Computed values

When Mg2In9Ga (space group P4/mmm) is calculated with r²SCAN, the Drude plasma energy ħΩ_p is 7.69 eV, the root-mean-square Fermi velocity is 11.7 ×10⁵ m/s, the interconnect figure of merit ρλ is 10.3 ×10⁻¹⁶ Ω m², the min. plasma freq. is 7.34 eV, the maximum plasma energy ħω_p is 7.86 eV and the ρλ product along the best axis is 9.89 ×10⁻¹⁶ Ω m².

We ran r²SCAN+rVV10 with HSE06 band edges on P-3m1 Mg3Sb2(0001) on Pnma GeSe(100) and found that its valence band offset of Mg3Sb2 with respect to GeSe is 1.01 eV and its conduction band offset of Mg3Sb2 with respect to GeSe is 0.20 eV.

We ran r²SCAN on A15 Nb3Si (space group Pm-3n) (at 300 K) and found that its frequency below which phonons contribute 50% of κ_L is 75 cm⁻¹ and its frequency below which phonons contribute 90% of κ_L is 185 cm⁻¹.

When C19H15O2P (space group P-1, triclinic) is calculated with r²SCAN+rVV10, the volume per atom is 10 Å³/atom.

We ran r²SCAN on YMgZn4 (space group F-43m, cubic) and found that its partial DOS of Y 4d states at E_F per eV and Y atom is 0.76 and its partial DOS of Zn 3d states at E_F per eV and Zn atom is 0.008.

We ran PBEsol on YZn4Ga2 (space group Cmmm) and found that its volume per atom is 17 Å³/atom.

We ran r²SCAN on Mg2Si (space group Pnma) and found that its bulk elastic modulus is 60 GPa. As measured, Mg2Si (Fm-3m) has a bulk modulus of 55 GPa.

We ran r²SCAN on Ti8C3ON4 (space group R-3m) and found that its partial DOS of Ti 3d states at E_F per eV and Ti atom is 0.57, its partial DOS of C 2p states at E_F per eV and C atom is 0.089, its partial DOS of O 2p states at E_F per eV and O atom is 0.094 and its partial DOS of N 2p states at E_F per eV and N atom is 0.089.

We ran r²SCAN on Pt4Ag3 (space group Cm) and found that its mean Bader charge on platinum atoms is -0.18 e and its mean Bader charge on silver atoms is 0.24 e.

When Tl(BF4)F (space group P-1) is calculated with r²SCAN shifted to the HSE06 gap, the energy at which direct absorption first reaches 1 per micrometre is 4.09 eV, the calculated energy difference ΔE (absorption onset minus band gap) is 0.08 eV, the energy at which direct absorption first reaches 10 per micrometre is 4.40 eV, the direct absorption coefficient at 589 nm is 0.00 per μm and the photovoltaic efficiency limit of a 0.5 μm film from direct optical transitions is 0.0 %.

When Y2CoWO6 (space group R-3, rhombohedral) (FM spin arrangement) is calculated with PBEsol, the net magnetic moment μ is 0.3 μB per atom.

We ran r²SCAN on a neutral O vacancy in BaCo2(AsO4)2 (space group R-3) (O-rich) and found that its E_f is 2.3 eV.